First-principles data

compound, symmetry, case, method, result, measured
niobium monosulfide, Cm, -, r2SCAN meta-GGA, average volume per atom 16.7 Å³/atom, NbS (P-6m2): volume = 15.55 Å³/atom (diffraction)
double perovskite Ti2MnCaO6, P4_2mc, -, r2SCAN+U, B/G ratio 1.80; compressional wave velocity 8.57 km/s; transverse speed of sound 4.85 km/s; average sound speed v_avg 5.39 km/s; Debye temperature θ_D 726 K; minimum lattice contribution to the thermal conductivity 2.1 W m-1 K-1, -
beryllium peroxide, Pa-3, -, DFT (PBEsol), average volume per atom 6.5 Å³/atom, -
Gd2OS2, P2_1/c, for T = 300 K, r2SCAN meta-GGA, lattice thermal conductivity 3.5 W m-1 K-1; lattice thermal conductivity without isotope scattering 3.6 W m-1 K-1; lattice contribution to the thermal conductivity with 100 nm grains 2.4 W m-1 K-1; lattice contribution to the thermal diffusivity 1.9 mm²/s; volumetric specific heat at constant volume 1.86 MJ/(m³ K); anharmonic phonon linewidth as a percentage of phonon frequency (weighted by heat capacity) 1.6, -